{"formula": "rhombohedral LaAl₃C₃", "sg": "R3m, #160", "xc": "r2SCAN meta-GGA", "magnetization M [μB per atom]": 0.0}
{"formula": "zinc blende ZnS", "sg": "F4̄3m, #216", "xc": "PBEsol, Reuss's bound at 300 K", "Reuss lower bound on the bulk modulus at room temperature from GGA-PBEsol [GPa]": 76.5, "experiment": "bulk modulus 77 GPa (zincblende, low-temperature limit)"}
{"formula": "KLi3Br4", "sg": "Pm-3m", "xc": "DFT (PBEsol)", "vt (polycrystal) [km s⁻¹]": 2.034, "θD^el [K]": 230.6}
{"formula": "rock salt InN", "sg": "Fm3̄m, #225", "xc": "r2SCAN meta-GGA", "magnetization M [μB per atom]": 0.0}
{"formula": "monoclinic PdNiGeSi", "sg": "Pm, #6", "xc": "DFT (PBEsol)", "ΔEf [eV/atom]": -0.5}
{"formula": "rhombohedral Y₂Co₉Ni₈", "sg": "R3̄m, #166", "case": "double counting: fixed, kelvin: 600", "xc": "PBEsol+DMFT at 600 K with a fixed double counting", "magnetic-ion PDOS normalized to the total DOS at the poorer DMFT gap edge (0 when the gap is absent or determined by a wide band) [%]": 0.0}
{"formula": "trigonal ordered In₀.₅Ga₀.₂₅Al₀.₂₅O", "sg": "P3̄1m, #162", "case": "(0001) plane strained biaxially by -1.5%, remaining dimensions unchanged", "xc": "DFT (PBE)", "remark": "doubtful", "electronic DOS in a window of about ±0.4 eV centered on the Fermi energy [states/eV per atom]": 0.036}
{"formula": "hexagonal NaAu₂", "sg": "P6/mmm, #191", "xc": "r2SCAN meta-GGA", "electronic DOS in a window of about ±0.2 eV centered on the Fermi energy [states/eV per atom]": 0.226, "⟨vF⟩ [10⁵ m/s]": 13.47}
{"formula": "monoclinic Mg₂Ir₂Ge", "sg": "C2/c, #15", "xc": "r2SCAN meta-GGA", "B0 [GPa]": 117}
{"formula": "trigonal ordered K₁.₅Na₀.₅MoO₄", "sg": "P3̄m1, #164", "xc": "HSE06 hybrid DFT", "electronic contribution to the dielectric constant": 2.51, "wavenumber of the lowest optical phonon at the Γ point [cm⁻¹]": -16, "ω_max(Γ) with LO–TO splitting [cm⁻¹]": 980}
{"formula": "LiGaF4", "sg": "Cmmm", "xc": "r2SCAN+U", "ΔEf [eV/atom]": -3.0}
{"formula": "cubic RuPtAgGa", "sg": "F4̄3m, #216", "xc": "PET-OMAD-S (machine-learned potential)", "volume [Å3/atom]": 15}
{"formula": "hexagonal Li₆AsI₃", "sg": "P6₃mc, #186", "xc": "r2SCAN+D4", "E_hull (compound itself excluded from the hull) [meV per atom]": 40}
{"formula": "tetragonal Cs₂NaGaF₆", "sg": "I4̄, #82", "xc": "r2SCAN meta-GGA", "volume [Å3/atom]": 18}
{"formula": "rhombohedral PbSe", "sg": "R3̄c, #167", "xc": "r2SCAN+rVV10", "volume [Å3/atom]": 30, "experiment": "PbSe (Fm-3m): volume 28.67 Å³/atom (298 K, diffraction)"}
{"formula": "cubic Sc₃PbC", "sg": "Pm3̄m, #221", "xc": "r2SCAN with the coupling to phonons", "electronic specific heat coefficient γ calculated with r2SCAN [mJ/(mol K²)]": 7.12}
{"formula": "hexagonal Ti₃C₂N", "sg": "P6₃/mmc, #194", "xc": "PBEsol with the coupling to phonons", "electronic specific heat coefficient γ [mJ/(mol K²)]": 5.78}
{"formula": "hexagonal Rh₆PbAs₄", "sg": "P6̄m2, #187", "xc": "DFT (PBE)", "calculated band gap Eg [eV]": 0.0}
{"formula": "tetragonal Pb₂NbTiO₆", "sg": "P4/mmm, #123", "case": "ε_[110] = +3%, uniaxial", "xc": "HSE03", "remark": "doubtful: a missing or small moment may come from starting with too little spin, or none", "maximum local spin moment [Bohr magnetons]": 0.002}
{"formula": "trigonal CaGaGeH", "sg": "P3m1, #156", "xc": "DFT (PBEsol)", "ΔEf [eV/atom]": -0.5}
{"formula": "orthorhombic BaIrIn₂", "sg": "Cmcm, #63", "xc": "r2SCAN meta-GGA", "magnetization M [μB per atom]": 0.0}
{"formula": "monoclinic LiNi₂O₄", "sg": "P2/m, #10", "xc": "r2SCAN+U", "highest magnetic moment on any atom [Bohr magnetons]": 0.98, "volume magnetization μ0M [T]": 0.18, "E(lowest non-FM order) − E(FM) [meV per magnetic atom]": 1}
{"formula": "tetragonal ordered Ga₀.₅Al₀.₅P", "sg": "P4̄m2, #115", "xc": "HSE06 hybrid DFT", "volume [Å3/atom]": 20}
{"formula": "orthorhombic Tl₂TiO₃", "sg": "Cmcm, #63", "xc": "r2SCAN+rVV10", "volumetric mass density [g/cm³]": 8.39, "atomization energy per atom [eV/atom]": 5.06}